With r2SCAN-L, we obtain for Al3As2GaP2 (space group Amm2) (under uniaxial strain of -0.8% in the [100] direction) a calculated VBM–CBM gap of 1.43 eV.
Calculations on BrClI2Rb2 (space group Cm) with PBEsol yield a calculated VBM–CBM gap of 1.99 eV.
With GW (G0W0@r2SCAN), we obtain for SnNbF7 (space group P21/m) a calculated VBM–CBM gap of 6.05 eV.
As measured, bulk BiNSr3 (Pm-3m) has a band gap of 0.89 eV (powder, diffuse reflectance). Calculations on a (11-20)-oriented surface of BiNSr3 (space group P6_3/mmc) (slab thickness = 7.2 Å) with HISS+SOC yield a calculated VBM–CBM gap of 0.00 eV.
With PBEsol+DMFT, we obtain for CoPd2Zn (space group P4mm) (+1.5% biaxial strain in the (001) plane, other dimensions held) a calculated VBM–CBM gap of 0.00 eV.
With HSE06, we obtain for IrMn2O6 (space group Pnnm) a calculated VBM–CBM gap of 0.70 eV.
With HSE06, we obtain for NpFe4P12 (space group Im-3) a calculated VBM–CBM gap of 0.63 eV.
Calculations on Mg5Ni (space group Pmma) with r2SCAN yield a calculated VBM–CBM gap of 0.00 eV.
With HSE06, we obtain for Ca2AuP (space group R-3m) a calculated VBM–CBM gap of 0.51 eV.
Calculations on Ba2PPt6Zn (space group R-3m) with r2SCAN yield a calculated VBM–CBM gap of 0.00 eV.
Calculations on F5K2NbO (space group I4) with HSE06 yield a calculated VBM–CBM gap of 6.62 eV.
With r2SCAN, we obtain for CuAgGa4As2Te4 (space group C222) (at 2 GPa) a calculated VBM–CBM gap of 0.35 eV.
With r2SCAN, we obtain for AlGe2Y (space group I4/mmm) a calculated VBM–CBM gap of 0.00 eV.
Calculations on PbBiVO5 (space group P-1) with HSE06 yield a calculated VBM–CBM gap of 3.98 eV.
Calculations on Pt2S10SnV2 (space group Cm) with rVV10 yield a calculated VBM–CBM gap of 0.00 eV.
Calculations on CsRbS (space group P4/nmm) with HSE06 yield a calculated VBM–CBM gap of 2.83 eV.
With HSE06, we obtain for KSr2SbBr8 (space group P2/m) a calculated VBM–CBM gap of 3.27 eV.
With HSE06, we obtain for Cs5N6Tc2 (space group C2/c) a calculated VBM–CBM gap of 1.43 eV.
Measurements on bulk GeTe (amorphous) find an optical gap of 0.7 eV (amorphous). Calculations on a (110)-oriented surface of GeTe (space group P4/m) (slab thickness = 13.8 Å) with PBEsol yield a calculated VBM–CBM gap of 0.00 eV.
Calculations on a (010)-oriented surface of Au2SbSn2 (space group Cmc2_1) (slab thickness = 6.3 Å) with HSE06 yield a calculated VBM–CBM gap of 0.00 eV.
With MS1, we obtain for C2N2NbTi3 (space group P4mm) a calculated VBM–CBM gap of 0.00 eV.
In experiments on Se2Sn (P-3m1), the optical gap is 1.21 eV (300 K, piezoreflectance). Calculations on CdI2-type Se2Sn with HSE06 yield a calculated VBM–CBM gap of 1.28 eV.
With HSE06, we obtain for Ra3HgTa2O9 (space group P-3m1) a calculated VBM–CBM gap of 4.69 eV.
Calculations on Au2HfS2Se (space group C2/m) with rev-vdW-DF2 (remark: doubtful: the gap is so narrow that the bands may be crossed or inverted) yield a calculated VBM–CBM gap of 0.14 eV.